DFT results

[HSE06] C54 TiSi2 in Fddd, uniaxial [100] strain of +1.2%: volume = 14 Å^3/atom; vs experiment: unstrained TiSi2 (Fddd): volume = 14.14 Å³/atom (diffraction)
[TM] Ir2RhTa in P4/mmm: volume = 15 Å^3/atom
[r2SCAN+U] IrNi2TlO6 in R3: volume = 11 Å^3/atom
[r2SCAN+rVV10] C12H15ClN2OS in P-1: volume = 10 Å^3/atom
[r2SCAN+rVV10] NpTlNaTe3 in P2_1/m: volume = 34 Å^3/atom
[r2SCAN+rVV10] Na2BCl5 in Cm: volume = 26 Å^3/atom
[PBEsol] Ir6AgRh in P4/mmm: volume = 14 Å^3/atom
[PET-OMat-S (machine-learned potential)] Y2GaAlC in P4/mmm: volume = 19 Å^3/atom
[r2SCAN+rVV10] C6H17Cl3GeO2P2 in P-1: volume = 11 Å^3/atom; vs experiment: volume = 11.81 Å³/atom (120 K, diffraction)
[r2SCANh] Al8In7Cu16SbSe16S16 in P1: volume = 21 Å^3/atom
[rMS-RPBEl] CuTlSe2 in P-4m2: volume = 26 Å^3/atom; vs experiment: CuTlSe2 (I-42d): volume = 24.81 Å³/atom (diffraction)
[r2SCAN] Fe2BaSi2 in I4/mmm: volume = 20 Å^3/atom